Computed values

| compound | space group | case | method | remark | result | measured |
|---|---|---|---|---|---|---|
| Ta3Al2C(110) [P4132] on top of RhTe(10-10) [P63/mmc] | - | - | r2SCAN+rVV10 | - | work of separation 3.22 J/m²; shortest distance across 2.41 Å; contact potential -0.674 eV | - |
| AsNb48Si15 | P1 | (010) face | r2SCAN | - | surface energy 2.5 J/m2 | - |
| PSc2Te2 | - | Cl incorporated on the Te sublattice in a sheet, 12.5% Cl doping | SG4 | - | work function 5.4 eV | - |
| Au3Cl8Rb3 | C2/c | - | r2SCAN+rVV10 | - | gap slope with pressure -106 meV/GPa; calculated gap slope with log volume 2.09 eV; calculated least direct gap slope with log volume 2.09 eV; hydrostatic bulk modulus 19.7 GPa | - |
| Sr2CaAs2 | Ibam | electrons | r2SCAN+SOC | - | Seebeck coefficient at 300 K (doping 1e+18 per cm³) -352 μV/K; Seebeck coefficient at 300 K (doping 1e+19 per cm³) -193 μV/K; Seebeck coefficient at 300 K (doping 1e+20 per cm³) -116 μV/K; Seebeck coefficient at 300 K (doping 1e+21 per cm³) -58 μV/K | - |
| B2Ba3O12Ti3 | P-62m | - | r2SCAN | - | mean electronic permittivity 4.59 | - |
| LaAu2Ga2 | P4/nmm | - | r2SCAN | - | width of hyperbolic range 0.00 eV; mean interband ε2 from 800 to 2500 nm 33 | - |
| Ca3Cu2Zn2P4 | P-3m1 | -4.5% uniaxial strain along [0001], other dimensions held | PET-MAD-S 1.6 (machine-learned potential) | - | energy relative to the unstrained cell 13.54 meV/atom; uniaxial stress, positive in tension -5.314 GPa | - |
| La4Pd5Pt2 | P2/m | - | r2SCAN | - | shear modulus 26.2 GPa; Young's modulus 72.2 GPa; Poisson ratio 0.38; density 9.90 g/cm³; hydrostatic bulk modulus 96.6 GPa; universal anisotropy index 0.13 | - |
| Au4Ba3Zn7 | C2/m | - | r2SCAN | - | formation energy -0.4 eV/atom | - |
| Cu2ZnI4 | I-42m | -1% uniaxial strain along [100] | r2SCAN | - | static dielectric constant 7 | - |
| BaBrTeTl | R-3m | - | r2SCAN+SOC | - | r2SCAN gap with the coupling 1.73 eV | - |
| AgCe3GeS7 | P63 | - | r2SCAN | - | mean Bader charge (Ag) 0.25 e; mean Bader charge (Ce) 1.92 e; mean Bader charge (Ge) 1.43 e; mean Bader charge (S) -1.06 e | - |
| CoNbSi | R-3m | - | SevenNet-l3i5 (machine-learned potential) | - | formation energy -0.3 eV/atom | - |
| FeS2Tl | C2/m | - | r2SCAN | - | elastic constant (C11) 26.6 GPa; elastic constant (C12) 8.2 GPa; elastic constant (C13) 14.6 GPa; elastic constant (C22) 69.5 GPa; elastic constant (C23) 13.8 GPa; elastic constant (C33) 27.3 GPa | - |
| V2PdLi | P4/mmm | - | r2SCAN | - | formation energy 0.1 eV/atom | - |
| B8O2Sc5Ti | P2/m | (102) face | r2SCAN | - | surface energy 2.3 J/m2 | - |
| CdS (cadmium sulfide) | R3m | - | r2SCAN+rVV10 and r2SCAN | - | largest longitudinal e 0.45 C/m²; largest longitudinal d 9.5 pC/N; largest shear d 15.4 pC/N; size of hydrostatic d 0.2 pC/N; largest longitudinal g 111 mV m/N; largest thickness coupling k2 2.6 % | - |
| CePmO2Te | I4mm | - | r2SCAN | - | electron effective mass 2.10 m_e | - |
| MnPt2Zr | Pmmm | (001)-plane biaxial strain: +1%, cell clamped out of plane | PBEsol | not the ground state | density of states within about 0.4 eV of the Fermi level 0.857 states/eV per atom; largest spin moment on one atom 2.809 μB; energy relative to the unstrained cell 3.590 meV/atom; mean in-plane stress, positive in tension 3.733 GPa | - |
| AgBaTbTe3 | Cmcm | temp. 300 K | r2SCAN+rVV10 | - | lattice thermal conductivity within one 100 nm grain (a) 1.4 W/(m K); lattice thermal conductivity within one 100 nm grain (b) 0.61 W/(m K); lattice thermal conductivity within one 100 nm grain (c) 1.0 W/(m K) | - |
| CuAu-ordered copper indium sulfide | P-4m2 | vanadium incorporated on the Cu sublattice | r2SCAN with HSE06 band edges | further charges may be stable | zero phonon line (hole capture at charge +1) 0.60 eV; relaxation energy (hole capture at charge +1) 0.29 eV; mean phonon energy (hole capture at charge +1) 27 meV; lower bound on the Huang Rhys factor (hole capture at charge +1) 10.8; classical barrier to nonradiative capture (hole capture at charge +1) 0.08 eV; emission peak if radiative (hole capture at charge +1) 0.31 eV | - |
| Ca3AuSn3Bi2 | P-62m | - | r2SCAN+rVV10 | - | plasma frequency 4.51 eV; rms Fermi velocity 6.88 ×10⁵ m/s; resistivity times mean free path 17.8 ×10⁻¹⁶ Ω m²; lowest plasma frequency 3.50 eV; highest plasma frequency 4.94 eV; resistivity times mean free path along best axis 14.9 ×10⁻¹⁶ Ω m² | - |
| ordered HgGeAs0.5P1.5 | C2 | Sb incorporated on the Ge sublattice, optimal growth conditions for forming the defect | r2SCAN with HSE06 band edges | - | formation energy with Fermi level in mid gap 0.83 eV | - |
| Cu3N5Sr6 | P42mc | - | r2SCAN | - | volume 19 Å³/atom | volume = 19.63 Å³/atom (diffraction) |
| BGaIn4P6 | C222 | - | HSE06 | - | calculated smallest direct gap 1.362 eV; hole mass (harmonic mean over directions) 0.223 m_e | - |
| AgBa3BiO6 | R-3c | - | r2SCAN | - | highest phonon frequency 555 cm-1; mean phonon frequency 224 cm-1; Debye temperature of the mean phonon frequency 430 K; widest phonon gap 40 cm-1; zero point energy 41.7 meV/atom; isochoric specific heat at 298 K 0.293 J/(g K) | - |
| amorphous Ge26Te74 | - | - | r2SCAN with HSE06's shift | a learned potential made the glass | refractive index at 1550 nm 4.467 | - |
| bixbyite indium oxide | Ia-3 | Si-W pair (Si_In–W_In) | r2SCAN | - | binding energy (positive if they attract) (Si_In(+1) + W_In(+3) → Si_In–W_In(+4)) -0.19 eV | - |
| Li2RuTaO6 | Pc | bands: r2scan | r2SCAN | - | width W of the frontier d bands 2.28 eV; strongest hopping in the frontier d bands 0.332 eV; dimensions in which the strong hoppings join the ions 2; spread of the frontier d orbitals' levels 0.23 eV | - |
| MnScIrO6 | P-31c | - | r2SCAN+U | - | quadrupole coupling size (Sc) 4.33 MHz; highest NQR line (Sc) 0.927 MHz; field gradient Vzz (O) 9.87 ×10²¹ V/m²; field gradient's asymmetry (O) 0.54; quadrupole coupling size (O) 6.11 MHz; highest NQR line (O) 1.74 MHz | - |
| HfNiSi | Pnma | - | PBEsol | - | density of states within about 0.4 eV of the Fermi level 0.404 states/eV per atom; shear modulus (Hill average) 112.2 GPa; Young's modulus (Hill average) 280.4 GPa; Poisson's ratio (Hill average) 0.249; longitudinal speed of sound in a polycrystal 5.708 km/s; transverse speed of sound in a polycrystal 3.298 km/s | - |